Simulation summary

1. BaPt3 (space group R-3m, No. 166), -3% strain applied along the [11-20] axis: DFT (r2SCAN) (remark: without LO-TO splitting) highest optical phonon frequency at Γ 189 cm⁻¹
2. LaCo2Ga2 (space group P4/nmm, No. 129): PET-OMat-S (machine-learned potential) (remark: without LO-TO splitting) highest optical phonon frequency at Γ 248 cm⁻¹
3. Ca3(BO3)2 (space group R-3c, No. 167): DFT (r2SCAN) (remark: without LO-TO splitting) highest optical phonon frequency at Γ 1275 cm⁻¹
4. BaTe4O9 (space group C2/c, No. 15): DFT (r2SCAN) (remark: without LO-TO splitting) highest optical phonon frequency at Γ 792 cm⁻¹
5. Ca3GeSe4 (space group Pmm2, No. 25): r2SCAN+rVV10 (remark: without LO-TO splitting) highest optical phonon frequency at Γ 214 cm⁻¹
6. beta-InSe (space group P6_3/mmc, No. 194), +0.5% strain applied along the [11-20] axis: rVV10 (remark: without LO-TO splitting) highest optical phonon frequency at Γ 211 cm⁻¹ [experimental value: unstrained InSe (P63/mmc): highest zone-centre phonon 227 cm⁻¹ (micro-Raman at room temperature)]
7. huntite-type TbFe3(BO3)4: r2SCAN+U (remark: without LO-TO splitting) highest optical phonon frequency at Γ 1294 cm⁻¹
8. Zn3Cd2In2S8 (space group F222, No. 22), ε_biax = -3.6% in the (001) plane, all other strains zero: DFT-PBEsol (remark: without LO-TO splitting) highest optical phonon frequency at Γ 351 cm⁻¹
9. BaAuSn (space group P-6m2): DFT-PBEsol (remark: doubtful: it relaxed to a cell whose proportions differ from the given one's by over 8%; without LO-TO splitting) highest optical phonon frequency at Γ 136 cm⁻¹
10. Fr4ClBr3 (space group Pm-3m, No. 221): vdW-DF2 (remark: without LO-TO splitting) highest optical phonon frequency at Γ 81 cm⁻¹
11. La2Rh4FeNiB2 (space group I4/mmm, No. 139): SevenNet-l3i5 (machine-learned potential) (remark: without LO-TO splitting) highest optical phonon frequency at Γ 587 cm⁻¹
12. Aurivillius-phase SrBi2Nb2O9 (space group Cmc2_1, No. 36): r2SCAN+rVV10 (remark: without LO-TO splitting) highest optical phonon frequency at Γ 894 cm⁻¹
13. RbCrSe2 (space group R3m): DFT-PBEsol (remark: without LO-TO splitting) highest optical phonon frequency at Γ 258 cm⁻¹
14. NiSnO3 (space group R-3, No. 148): r2SCAN+U (remark: without LO-TO splitting) highest optical phonon frequency at Γ 636 cm⁻¹
15. CdBe2S2Se (space group Imm2, No. 44), -1.6% strain applied along the [100] axis: DFT (r2SCAN) (remark: without LO-TO splitting) highest optical phonon frequency at Γ 561 cm⁻¹
16. Mg3Zn4S5Se2 (space group R3m), +2.4% shear strain between [0001] and [11-20]: DFT-PBEsol (remark: without LO-TO splitting) highest optical phonon frequency at Γ 396 cm⁻¹
17. Pb4CdS2Se3 (space group R-3m, No. 166): PET-OMat-S (machine-learned potential) (remark: without LO-TO splitting) highest optical phonon frequency at Γ 220 cm⁻¹
18. Mg5WC4 (space group Pmmn, No. 59): r2SCANh (remark: without LO-TO splitting) highest optical phonon frequency at Γ 848 cm⁻¹
19. V8Au (space group I4/mmm, No. 139): MACE-MPA-0 (machine-learned potential) (remark: without LO-TO splitting) highest optical phonon frequency at Γ 254 cm⁻¹
20. Ta7Ru (space group I4/mmm, No. 139): DFT-PBEsol (remark: without LO-TO splitting) highest optical phonon frequency at Γ 191 cm⁻¹
21. SrVNO2 (space group Ima2, No. 46): DFT (r2SCAN) (remark: without LO-TO splitting) highest optical phonon frequency at Γ 968 cm⁻¹
22. LiYSiO4 (space group P2_1/c, No. 14): hybrid DFT (HSE06) (remark: without LO-TO splitting) highest optical phonon frequency at Γ 1009 cm⁻¹
23. CdIn4P4S (space group R3m, No. 160): PET-OMAD-S (machine-learned potential) (remark: without LO-TO splitting) highest optical phonon frequency at Γ 326 cm⁻¹
24. NaNi2In2 (space group C2/m, No. 12): PET-OMat-S (machine-learned potential) (remark: without LO-TO splitting) highest optical phonon frequency at Γ 257 cm⁻¹
25. B2 NiMn (space group Pm-3m, No. 221), +4.5% strain along [001], no Poisson relaxation: DFT-PBEsol (remark: without LO-TO splitting) highest optical phonon frequency at Γ 242 cm⁻¹
26. SbTeCl (space group C2/m): r2SCAN+D3(BJ) (remark: without LO-TO splitting) highest optical phonon frequency at Γ 192 cm⁻¹
27. BaSrAuAs (space group F-43m): r2SCAN+rVV10 (remark: without LO-TO splitting) highest optical phonon frequency at Γ 115 cm⁻¹
28. Sc4As3S (space group Cmmm), on the lattice of Sc4As3Se: DFT (r2SCAN) (remark: without LO-TO splitting) highest optical phonon frequency at Γ 277 cm⁻¹
29. MnCoPtAl (space group F-43m, No. 216): hybrid DFT (HSE06) (remark: without LO-TO splitting) highest optical phonon frequency at Γ 291 cm⁻¹
30. Cr3N2 (space group R-3m, No. 166), -1.6% strain applied along the [1-100] axis: MACE-MPA-0 (machine-learned potential) (remark: without LO-TO splitting) highest optical phonon frequency at Γ 467 cm⁻¹
31. Cu2GeS3 (space group Imm2), -2.25% uniaxial strain along [010]: DFT-PBEsol (remark: without LO-TO splitting) highest optical phonon frequency at Γ 397 cm⁻¹
32. Cs2LiAuF6 (space group I4/mmm, No. 139), sheared by +6.75% between the [110] and [001] axes: r2SCAN+D3(BJ) (remark: without LO-TO splitting) highest optical phonon frequency at Γ 592 cm⁻¹